Computed values

Q: What does r2SCAN give for the (10-10) surface of trigonal CoCuSn2 [P-3m1] (slab thickness = 6.9 Å)?
A: The E_surf is 1.12 J m-2.

Task: estimate the r²SCAN+rVV10 result for Rb2Cu2PdBr6 [C2/m].
Answer: convex hull distance ΔE_hull 16 meV/atom, cohesive energy (E_coh) 3.08 eV atom⁻¹ and D_calc 4.72 g/cm3

Task: estimate the HSE06 result for V_Zn in orthorhombic CdS2Zn [Pmc2_1].
Answer: ε(+2/0) − E_v 0.75 eV, E_c − ε(+2/0) 1.87 eV, ε(0/-2) − E_v 1.03 eV and E_c − ε(0/-2) 1.59 eV

Q: What does r²SCAN with spin–orbit coupling give for monoclinic In2MgSe2Te2 [C2]?
A: The intrinsic charge-carrier density (n_i, 900 K) is 4.2e+15 cm⁻³.

Q: What does r²SCAN+rVV10 give for trigonal BaOTeZn [P3m1]?
A: The first-order pressure coefficient of the electronic gap is 50.4 meV/GPa, the calculated bandgap volume deformation potential α_V is -2.39 eV, the calculated direct band gap deformation potential ∂E_g,dir/∂ln V is -2.39 eV and the bulk modulus under hydrostatic loading is 47.3 GPa.

Task: estimate the r2SCAN result for hexagonal Al2Pt3Y [P6_3/mmc].
Answer: spectral width of the indefinite-permittivity range 0.00 eV and ⟨ε_2^inter⟩ (800–2500 nm) 34

Q: What does PBE0 give for orthorhombic nitrogen (N) [Immm] (at p = 6 GPa)?
A: The calculated minimum direct energy gap is 9.661 eV.
When N2 (Pa-3) is measured, the optical gap is 8.5 eV (film, 6 K, VUV absorption).

Q: What does r²SCAN+U give for monoclinic Cs4Ge8O20U [P2_1/c]?
A: The ΔE_f is -2.16 eV atom⁻¹.

Task: estimate the r²SCAN+D3(BJ) result for GaBNAs [P-6m2] (+1% biaxial strain in the (0001) plane).
Answer: calculated minimum direct energy gap 0.506 eV

Task: estimate the r2SCAN result for orthorhombic As3Ni2Sr3 [Cmcm].
Answer: atomic volume 23.0 Å3/atom

Task: estimate the SevenNet-0 (machine-learned potential) result for Te_i⁰ in hexagonal CsLaTe2 [P6_3/mmc] (relative to the pure elements, supercell of 32 atoms).
Answer: E_form 0.87 eV

Q: What does r2SCAN give for V_Ga⁰ (next to 8 Ga, 2 Hf and 2 Zr) in tetragonal Ga6HfZr [P4/mmm] (relative to the pure elements, supercell of 32 atoms) (remark: doubtful)?
A: The E_form is 0.20 eV.